With DFT (r2SCAN), we obtain for Mn21Si2C6 [R3] a plasma frequency of 1.01 eV, a r.m.s. Fermi speed of 0.87 ×10⁵ m/s, a resistivity–mean free path product (ρλ) of 45.7 ×10⁻¹⁶ Ω m², a lowest plasma frequency ω<sub>p</sub> of 0.99 eV, a max. plasma freq. of 1.06 eV and a ρλ along the most favorable axis of 41.7 ×10⁻¹⁶ Ω m².
Calculations on orthorhombic Nb<sub>14</sub>PdRu [Cmmm, #65] with DFT (r2SCAN) yield a plasma frequency of 5.11 eV, a r.m.s. Fermi speed of 4.40 ×10⁵ m/s, a resistivity–mean free path product (ρλ) of 9.15 ×10⁻¹⁶ Ω m², a lowest plasma frequency ω<sub>p</sub> of 4.49 eV, a max. plasma freq. of 5.88 eV and a ρλ along the most favorable axis of 7.07 ×10⁻¹⁶ Ω m².
With DFT (r2SCAN), we obtain for tetragonal CaPt<sub>2</sub>ScZr [I-4m2, #119] a plasma frequency of 3.12 eV, a r.m.s. Fermi speed of 3.33 ×10⁵ m/s, a resistivity–mean free path product (ρλ) of 18.0 ×10⁻¹⁶ Ω m², a lowest plasma frequency ω<sub>p</sub> of 3.04 eV, a max. plasma freq. of 3.28 eV and a ρλ along the most favorable axis of 16.3 ×10⁻¹⁶ Ω m².
With DFT (r2SCAN), we obtain for tetragonal Au<sub>3</sub>La<sub>2</sub>PtSn<sub>4</sub> [P-4m2, #115] a plasma frequency of 4.43 eV, a r.m.s. Fermi speed of 6.55 ×10⁵ m/s, a resistivity–mean free path product (ρλ) of 17.7 ×10⁻¹⁶ Ω m², a lowest plasma frequency ω<sub>p</sub> of 3.37 eV, a max. plasma freq. of 4.88 eV and a ρλ along the most favorable axis of 14.7 ×10⁻¹⁶ Ω m².
With DFT (r2SCAN), we obtain for orthorhombic CoNi<sub>2</sub>Zn<sub>3</sub> [Cmmm, #65] a plasma frequency of 5.02 eV, a r.m.s. Fermi speed of 6.02 ×10⁵ m/s, a resistivity–mean free path product (ρλ) of 13.5 ×10⁻¹⁶ Ω m², a lowest plasma frequency ω<sub>p</sub> of 4.45 eV, a max. plasma freq. of 5.91 eV and a ρλ along the most favorable axis of 10.6 ×10⁻¹⁶ Ω m².
Calculations on orthorhombic AgCo<sub>2</sub>Sc<sub>8</sub> [Imm2, #44] with DFT (r2SCAN) yield a plasma frequency of 1.49 eV, a r.m.s. Fermi speed of 1.74 ×10⁵ m/s, a resistivity–mean free path product (ρλ) of 41.3 ×10⁻¹⁶ Ω m², a lowest plasma frequency ω<sub>p</sub> of 0.86 eV, a max. plasma freq. of 2.23 eV and a ρλ along the most favorable axis of 19.4 ×10⁻¹⁶ Ω m².
With DFT (r2SCAN), we obtain for NbV2S [Cmcm] a plasma frequency of 3.89 eV, a r.m.s. Fermi speed of 3.00 ×10⁵ m/s, a resistivity–mean free path product (ρλ) of 10.5 ×10⁻¹⁶ Ω m², a lowest plasma frequency ω<sub>p</sub> of 3.61 eV, a max. plasma freq. of 4.36 eV and a ρλ along the most favorable axis of 9.34 ×10⁻¹⁶ Ω m².
Calculations on orthorhombic PPd<sub>4</sub>Si [Pnma, #62] with DFT (r2SCAN) yield a plasma frequency of 3.25 eV, a r.m.s. Fermi speed of 3.97 ×10⁵ m/s, a resistivity–mean free path product (ρλ) of 21.2 ×10⁻¹⁶ Ω m², a lowest plasma frequency ω<sub>p</sub> of 2.91 eV, a max. plasma freq. of 3.54 eV and a ρλ along the most favorable axis of 17.3 ×10⁻¹⁶ Ω m².
Calculations on Ti2Au6In [C2/m] with DFT (r2SCAN) yield a plasma frequency of 2.84 eV, a r.m.s. Fermi speed of 3.87 ×10⁵ m/s, a resistivity–mean free path product (ρλ) of 24.7 ×10⁻¹⁶ Ω m², a lowest plasma frequency ω<sub>p</sub> of 2.45 eV, a max. plasma freq. of 3.21 eV and a ρλ along the most favorable axis of 19.3 ×10⁻¹⁶ Ω m².
Calculations on tetragonal La<sub>2</sub>Te<sub>4</sub>Y [I-42d, #122] with r2SCAN+rVV10 yield a plasma frequency of 2.14 eV, a r.m.s. Fermi speed of 2.57 ×10⁵ m/s, a resistivity–mean free path product (ρλ) of 28.7 ×10⁻¹⁶ Ω m², a lowest plasma frequency ω<sub>p</sub> of 2.06 eV, a max. plasma freq. of 2.18 eV and a ρλ along the most favorable axis of 28.0 ×10⁻¹⁶ Ω m².
With DFT (r2SCAN), we obtain for orthorhombic B<sub>10</sub>Ca<sub>2</sub>Co [Pbam, #55] a plasma frequency of 0.70 eV, a r.m.s. Fermi speed of 2.05 ×10⁵ m/s, a resistivity–mean free path product (ρλ) of 289 ×10⁻¹⁶ Ω m², a lowest plasma frequency ω<sub>p</sub> of 0.57 eV, a max. plasma freq. of 0.86 eV and a ρλ along the most favorable axis of 202 ×10⁻¹⁶ Ω m².
With DFT (r2SCAN), we obtain for rhombohedral Ba<sub>3</sub>Ga<sub>2</sub>Pd<sub>7</sub> [R-3m, #166] a plasma frequency of 2.94 eV, a r.m.s. Fermi speed of 4.57 ×10⁵ m/s, a resistivity–mean free path product (ρλ) of 27.3 ×10⁻¹⁶ Ω m², a lowest plasma frequency ω<sub>p</sub> of 2.43 eV, a max. plasma freq. of 3.75 eV and a ρλ along the most favorable axis of 17.9 ×10⁻¹⁶ Ω m².
With DFT (r2SCAN), we obtain for rhombohedral Mo<sub>3</sub>N<sub>2</sub> [R-3c, #167] a plasma frequency of 4.17 eV, a r.m.s. Fermi speed of 3.47 ×10⁵ m/s, a resistivity–mean free path product (ρλ) of 10.6 ×10⁻¹⁶ Ω m², a lowest plasma frequency ω<sub>p</sub> of 3.69 eV, a max. plasma freq. of 4.39 eV and a ρλ along the most favorable axis of 10.1 ×10⁻¹⁶ Ω m².
Calculations on TiFe6Ga [Cmmm] with DFT (r2SCAN) yield a plasma frequency of 3.87 eV, a r.m.s. Fermi speed of 4.26 ×10⁵ m/s, a resistivity–mean free path product (ρλ) of 15.8 ×10⁻¹⁶ Ω m², a lowest plasma frequency ω<sub>p</sub> of 3.53 eV, a max. plasma freq. of 4.36 eV and a ρλ along the most favorable axis of 12.7 ×10⁻¹⁶ Ω m².
With DFT (r2SCAN), we obtain for rhombohedral InMg<sub>3</sub>Pt<sub>3</sub> [R-3m, #166] a plasma frequency of 5.40 eV, a r.m.s. Fermi speed of 6.85 ×10⁵ m/s, a resistivity–mean free path product (ρλ) of 13.1 ×10⁻¹⁶ Ω m², a lowest plasma frequency ω<sub>p</sub> of 5.36 eV, a max. plasma freq. of 5.42 eV and a ρλ along the most favorable axis of 13.1 ×10⁻¹⁶ Ω m².
With r2SCAN+rVV10, we obtain for cubic GaLa<sub>4</sub>Se<sub>3</sub> [Pm-3m, #221] a plasma frequency of 2.88 eV, a r.m.s. Fermi speed of 5.92 ×10⁵ m/s and a resistivity–mean free path product (ρλ) of 36.3 ×10⁻¹⁶ Ω m².
With DFT (r2SCAN), we obtain for tetragonal Al<sub>4</sub>NiRh<sub>5</sub> [P4/mmm, #123] a plasma frequency of 3.81 eV, a r.m.s. Fermi speed of 4.85 ×10⁵ m/s, a resistivity–mean free path product (ρλ) of 20.7 ×10⁻¹⁶ Ω m², a lowest plasma frequency ω<sub>p</sub> of 3.30 eV, a max. plasma freq. of 4.04 eV and a ρλ along the most favorable axis of 17.3 ×10⁻¹⁶ Ω m².
Calculations on tetragonal MgMnZr<sub>2</sub> [P4/mmm, #123] with DFT (r2SCAN) yield a plasma frequency of 4.29 eV, a r.m.s. Fermi speed of 4.69 ×10⁵ m/s, a resistivity–mean free path product (ρλ) of 13.6 ×10⁻¹⁶ Ω m², a lowest plasma frequency ω<sub>p</sub> of 3.50 eV, a max. plasma freq. of 4.63 eV and a ρλ along the most favorable axis of 11.9 ×10⁻¹⁶ Ω m².
Calculations on orthorhombic CCo<sub>2</sub>GeTh [Cmcm, #63] with DFT (r2SCAN) yield a plasma frequency of 1.89 eV, a r.m.s. Fermi speed of 1.88 ×10⁵ m/s, a resistivity–mean free path product (ρλ) of 29.5 ×10⁻¹⁶ Ω m², a lowest plasma frequency ω<sub>p</sub> of 1.69 eV, a max. plasma freq. of 2.23 eV and a ρλ along the most favorable axis of 22.6 ×10⁻¹⁶ Ω m².
Calculations on trigonal CTa<sub>2</sub> [P-31m, #162] with DFT (r2SCAN) yield a plasma frequency of 3.49 eV, a r.m.s. Fermi speed of 4.42 ×10⁵ m/s, a resistivity–mean free path product (ρλ) of 19.0 ×10⁻¹⁶ Ω m², a lowest plasma frequency ω<sub>p</sub> of 3.22 eV, a max. plasma freq. of 3.97 eV and a ρλ along the most favorable axis of 14.7 ×10⁻¹⁶ Ω m².
With DFT (r2SCAN), we obtain for cubic O<sub>6</sub>Ra<sub>2</sub>RuSr [Fm-3m, #225] a plasma frequency of 0.74 eV, a r.m.s. Fermi speed of 0.87 ×10⁵ m/s and a resistivity–mean free path product (ρλ) of 91.3 ×10⁻¹⁶ Ω m².
With DFT (r2SCAN), we obtain for antiperovskite Mn3CuN [Pm-3m] a plasma frequency of 3.21 eV, a r.m.s. Fermi speed of 4.06 ×10⁵ m/s, a resistivity–mean free path product (ρλ) of 20.8 ×10⁻¹⁶ Ω m² and a degree of spin polarization of the current of 46 %.
Calculations on monoclinic Ga<sub>7</sub>Sr [C2/m, #12] with DFT (r2SCAN) yield a plasma frequency of 4.24 eV, a r.m.s. Fermi speed of 8.11 ×10⁵ m/s, a resistivity–mean free path product (ρλ) of 24.7 ×10⁻¹⁶ Ω m², a lowest plasma frequency ω<sub>p</sub> of 2.59 eV, a max. plasma freq. of 6.06 eV and a ρλ along the most favorable axis of 13.6 ×10⁻¹⁶ Ω m².
With DFT (r2SCAN), we obtain for cubic K [Im-3m, #229] a plasma frequency of 4.22 eV, a r.m.s. Fermi speed of 8.32 ×10⁵ m/s and a resistivity–mean free path product (ρλ) of 22.9 ×10⁻¹⁶ Ω m². In experiments on it, the plasma energy is 3.72 eV (bcc, optical).
With DFT (r2SCAN), we obtain for orthorhombic TaTi<sub>2</sub>W [Imma, #74] a plasma frequency of 4.94 eV, a r.m.s. Fermi speed of 3.50 ×10⁵ m/s, a resistivity–mean free path product (ρλ) of 7.60 ×10⁻¹⁶ Ω m², a lowest plasma frequency ω<sub>p</sub> of 3.45 eV, a max. plasma freq. of 5.61 eV and a ρλ along the most favorable axis of 5.98 ×10⁻¹⁶ Ω m².
Calculations on hexagonal Sb<sub>2</sub>Sc<sub>6</sub>W [P-62m, #189] with DFT (r2SCAN) yield a plasma frequency of 1.06 eV, a r.m.s. Fermi speed of 1.71 ×10⁵ m/s, a resistivity–mean free path product (ρλ) of 80.7 ×10⁻¹⁶ Ω m², a lowest plasma frequency ω<sub>p</sub> of 0.83 eV, a max. plasma freq. of 1.16 eV and a ρλ along the most favorable axis of 67.5 ×10⁻¹⁶ Ω m².
With DFT (r2SCAN), we obtain for tetragonal CrPd<sub>3</sub>Ti<sub>4</sub> [P4/mmm, #123] a plasma frequency of 3.31 eV, a r.m.s. Fermi speed of 3.09 ×10⁵ m/s, a resistivity–mean free path product (ρλ) of 14.8 ×10⁻¹⁶ Ω m², a lowest plasma frequency ω<sub>p</sub> of 2.83 eV, a max. plasma freq. of 3.53 eV and a ρλ along the most favorable axis of 13.2 ×10⁻¹⁶ Ω m².
Calculations on body-centered tetragonal In with DFT (r2SCAN) yield a plasma frequency of 10.59 eV, a r.m.s. Fermi speed of 16.7 ×10⁵ m/s, a resistivity–mean free path product (ρλ) of 7.53 ×10⁻¹⁶ Ω m², a lowest plasma frequency ω<sub>p</sub> of 10.42 eV, a max. plasma freq. of 10.92 eV and a ρλ along the most favorable axis of 6.99 ×10⁻¹⁶ Ω m². As measured, In (I4/mmm) has a plasma energy of 10.9 eV (unrestricted Drude plus two-Lorentz fit).
Calculations on Au6SnSb2 [Fdd2] with DFT (r2SCAN) yield a plasma frequency of 3.41 eV, a r.m.s. Fermi speed of 5.46 ×10⁵ m/s, a resistivity–mean free path product (ρλ) of 25.0 ×10⁻¹⁶ Ω m², a lowest plasma frequency ω<sub>p</sub> of 3.15 eV, a max. plasma freq. of 3.74 eV and a ρλ along the most favorable axis of 20.5 ×10⁻¹⁶ Ω m².
Calculations on monoclinic Na<sub>2</sub>NpPaTe<sub>4</sub> [P2/m, #10] with r2SCAN+rVV10 yield a plasma frequency of 0.87 eV, a r.m.s. Fermi speed of 1.86 ×10⁵ m/s, a resistivity–mean free path product (ρλ) of 129 ×10⁻¹⁶ Ω m², a lowest plasma frequency ω<sub>p</sub> of 0.27 eV, a max. plasma freq. of 1.22 eV and a ρλ along the most favorable axis of 72.4 ×10⁻¹⁶ Ω m².
With DFT (r2SCAN), we obtain for orthorhombic ErGaPd [Pnma, #62] a plasma frequency of 4.10 eV, a r.m.s. Fermi speed of 4.93 ×10⁵ m/s, a resistivity–mean free path product (ρλ) of 15.0 ×10⁻¹⁶ Ω m², a lowest plasma frequency ω<sub>p</sub> of 3.28 eV, a max. plasma freq. of 4.51 eV and a ρλ along the most favorable axis of 12.2 ×10⁻¹⁶ Ω m².
With r2SCAN+rVV10, we obtain for tetragonal SeTe [I4/mmm, #139] a plasma frequency of 8.99 eV, a r.m.s. Fermi speed of 15.6 ×10⁵ m/s, a resistivity–mean free path product (ρλ) of 9.58 ×10⁻¹⁶ Ω m², a lowest plasma frequency ω<sub>p</sub> of 1.64 eV, a max. plasma freq. of 10.95 eV and a ρλ along the most favorable axis of 6.46 ×10⁻¹⁶ Ω m².